We ran DFT-r2SCAN on α-tantalum oxide phosphate and found that its formation energy is -2.79 eV/atom.
We ran DFT-r2SCAN on Hf2TiNi3PdAs4 (Pm) and found that its field gradient Vzz (Ti) is -1.68 ×10²¹ V/m², its field gradient's asymmetry (Ti) is 0.71, its quadrupole coupling size (Ti) is 10.1 MHz and its highest NQR line (Ti) is 2.04 MHz.
We ran r²SCAN+D3(BJ)-ATM on MgZnO2 (Pmc21) and found that its formation energy is -2.27 eV/atom.
When magnesium metagermanate (Pmma) is calculated with r²SCAN+D3(BJ), the hole mass (harmonic mean over directions) is 2.697 m_e.
When CaP6N12H4 (Cmce) is calculated with DFT-r2SCAN, the energy above hull is 0.0 meV/atom, the cohesive energy is 4.56 eV/atom and the density is 2.80 g/cm³.
When barium cuprate (Pnma) is calculated with r²SCAN+U, the bulk modulus is 80 GPa. When BaCuO2 (Im-3m) is measured, the bulk modulus is 114 GPa.
We ran DFT-HSE06 on a neutral vacancy on the silicon sublattice (V_Si) (next to 4 Mo, 6 Si and 2 W) in W2TiMoSi4 (Pmm2) (calculated in a cell of 32 atoms) and found that its density of states within about 0.4 eV of the Fermi level is 0.379 states/eV per atom.
When C16H18N2O3S (P-1) is calculated with r²SCAN+rVV10 shifted to the HSE06 gap, the onset of direct absorption at 1 per μm is 3.50 eV, the calculated onset above band gap is 0.03 eV, the onset of direct absorption at 10 per μm is 3.69 eV, the direct absorption at 589 nm is 0.00 per μm and the efficiency of an ideal solar cell 0.5 μm thick by direct absorption is 1.2 %.
We ran DFT-r2SCAN on Cr3CP (Cmcm) and found that its volume is 11.3 Å³/atom.
When Zr2NiRuSb2 (I-42d) is calculated with DFT-r2SCAN, the electron mass (in the ab plane) is 0.66 m_e and the electron mass (along c) is 1.3 m_e.
When CaY2As2 (P4/mbm) is calculated with DFT-r2SCAN, the field gradient Vzz (Ca) is -1.30 ×10²¹ V/m², the field gradient's asymmetry (Ca) is 0.00, the quadrupole coupling size (Ca) is 1.29 MHz, the highest NQR line (Ca) is 0.276 MHz, the field gradient Vzz (Y) is -4.57 ×10²¹ V/m² and the field gradient's asymmetry (Y) is 0.90.
When TlTaSi3O9 (P-6c2) is calculated with DFT-r2SCAN, the mean electron effective mass is 2.90 m_e.
When wurtzite lithium bromide is calculated with DFT-r2SCAN, the electronic permittivity is 2.65, the ionic permittivity is 1.99, the refractive index is 1.63, the birefringence is 0.009, the reflectance below the gap is 0.057 and the electronic polarisability is 4.25 Å³ per formula unit. Experiment gives LiBr (Fm-3m) an electronic permittivity of 3.17. Experiment gives LiBr (cubic, Fm-3m) a refractive index of 1.784 (at 589 nm).
We ran DFT-r2SCAN on K3Sc(BO3)2 (P-3m1) and found that its energy above hull is 0.0 meV/atom, its cohesive energy is 5.67 eV/atom and its density is 2.79 g/cm³.
When Pb4SiGe3 (R3m) is calculated with r²SCAN+rVV10+SOC, the density of states within about 0.2 eV of the Fermi level is 0.372 states/eV per atom.
When Sr2AgSn3 (Fmmm) is calculated with DFT-r2SCAN, the nearest neighbours (Ag–Sn) is 2.68 Å and the nearest neighbours (Sr–Sn) is 3.61 Å.
We ran DFT-r2SCAN on C15 HoIr2 and found that its electrons per atom (filled shells, Ho 5d) is 2.2, its band centre from the Fermi level (filled shells, Ho 5d) is -3.06 eV, its electrons per atom (filled shells, Ir 5d) is 7.9 and its band centre from the Fermi level (filled shells, Ir 5d) is -3.10 eV.
We ran DFT-PBEsol on A-type yttrium sesquioxide (P-3m1) (-3.6% strain along [1-100], no Poisson relaxation) and found that its calculated smallest direct gap is 4.667 eV. Experimentally, unstrained Y2O3 (bixbyite, Ia-3) has a band gap of 5.5 eV.
When Sc2Cr3Ge4 (Pnma) (double counting: fixed, bands: pbesol, kelvin: 600) is calculated with PBEsol+DMFT at 600 K with a fixed double counting, the magnetic ions' share of the states at the poorer edge of the gap by DMFT, taken as 0 if there is no gap or a wide band sets it is 0.00 %.
When CuPS (Pnma) is calculated with DFT-r2SCAN, the density of states within about 0.4 eV of the Fermi level is 0.080 states/eV per atom.
When Pd5Pt4Au (P4/mmm) is calculated with r²SCAN + SOC, the magnetic anisotropy constant is 0.99 MJ/m³, the magnetic anisotropy energy is 0.11 meV per magnetic atom and the spin magnetisation is 0.19 T.
When CaIr2Al9 (I41/amd) is calculated with DFT-r2SCAN, the states at the Fermi level is 0.40 per eV per atom.
When K2CdSnS4 (I-42m) ((110) biaxial strain, ε = +0.5%) is calculated with DFT-HSE06, the calculated band gap is 3.18 eV. In the lab, unstrained K2CdSnS4 (monoclinic) shows a band gap of 2.2 eV.
When Fd-3m ZnAl2S4(110) on F-43m CdS(110) is calculated with r²SCAN+rVV10, the work of separation is 0.562 J/m², the shortest distance across is 2.25 Å and the interface dipole is -0.0482 eV.